Measured properties

Q: What unit cell volume has been measured for KNiF3 (E2_1 (perovskite type), Pm-3m, Z = 1)?
A: 64.63 Å³, or 12.93 Å³ per atom.

Q: What unit cell volume has been measured for C6H7O3F (P212121, 68 atoms per cell, 150 K, diffraction)?
A: 587.7 Å³, or 8.64 Å³ per atom.